First-principles data

- Ta3SiC in Cmcm: r²SCAN nearest-neighbour Ta–C distance 2.13 Å, nearest-neighbour Ta–Si distance 2.56 Å
- V5Ru6Rh in Immm: r²SCAN magnetic moment per atom 0.00 μB/atom
- TaCuLi2S4 in Pc: r²SCAN calculated E_gap 1.75 eV
- Li8OBr3Cl3 in R-3m: r²SCAN Br NQCC (absolute value) 59.7 MHz, highest nuclear quadrupole resonance frequency of bromine 29.9 MHz, electric field gradient Vzz at Cl 3.12 ×10²¹ V/m², asymmetry parameter η of the Cl EFG tensor 0.63, Cl NQCC (absolute value) 6.15 MHz, highest nuclear quadrupole resonance frequency of chlorine 3.28 MHz
- Y2MgCu2 in P4/mbm: r²SCAN DOS at the Fermi level 1.07 per eV per atom
- Na2LuMoO8P in Ibca, Nb_Mo center: r2SCAN with HSE06 band edges (remark: further charges may be stable) transition level ε(1-/0) measured from the VBM 2.09 eV, transition level ε(1-/0) measured down from the CBM 3.62 eV
- Pm-3m VTc(100) on R-3m CuCrO2(1-102): r2SCAN+rVV10 shortest interfacial contact distance 1.89 Å, interfacial dipole 0.597 eV
- Sn4Ga3MgSr2 in P-4m2: r²SCAN Drude plasma frequency 5.14 eV, RMS Fermi velocity 10.0 ×10⁵ m/s, ρ0λ product 20.6 ×10⁻¹⁶ Ω m², minimum plasma frequency 1.71 eV, highest plasma frequency ωp in any direction 6.18 eV, best-axis ρλ 14.8 ×10⁻¹⁶ Ω m²
- Cu2HgSiS4 in Pmn21, Hg vacancy, in the growth that favours it most: r2SCAN with HSE06 band edges (remark: further charges may be stable) ΔEf(q = -2) with the Fermi energy at the VBM 2.46 eV
- SnCu3 in I4/mmm: r²SCAN modulus of rigidity 42.3 GPa, tensile modulus 114 GPa, negative ratio of transverse to axial strain 0.35, mass per unit volume 9.17 g/cm3, inverse volume compressibility 127 GPa, universal elastic anisotropy (AU) 0.81 [measured: SnCu3 (Cmcm): Young's modulus = 108.3 GPa (polycrystal, static compression test); SnCu3 (Pmmn): shear modulus = 41.69 GPa (293 K, from Young's modulus and Poisson's ratio measured in compression), bulk modulus = 113.8 GPa (ultrasonic pulse-echo); SnCu3 (phase not stated): Poisson's ratio = 0.299 (298 K), density = 8.9 g/cm³ (298 K)]
- Ga14Se7BiTe13 in P1: GGA-PBEsol (remark: doubtful) largest single-site spin moment (m_max) 0.019 μ_B
- C3H4BrCdN3S in P2_1/c: r2SCAN+rVV10 electron DOS mass mde 2.5 m0, effective density of states for electrons at T = 300 K 9.7e+19 cm⁻³, splitting between the lowest and second-lowest conduction bands 0.13 eV, mh 2.9 m0, mh* (DOS) 5.4 m0, VB effective density of states at 300 K 3.1e+20 cm⁻³
- CaCsBr2Cl in Cmmm: GGA-PBEsol shear sound speed (polycrystalline) 1.792 km/s, θD from the mean sound velocity 183.8 K
- RhSrO6I in P312: HISS+SOC CBM effective mass 0.79 m0
- RbK2CmV2O8 in P-3m1: r²SCAN E_hull 10 meV/atom, cohesive energy per atom 5.47 eV/atom, mass per unit volume 4.41 g/cm3, total moment μ_tot 0.00 μB per formula unit, E_form (SOC) -2.731 eV/atom
- ZnCu2SiTe2S2(001) slab in C2, outermost layer a half layer of Zn, subsurface Te, from the bulk band edges: r²SCAN surface EA 3.91 eV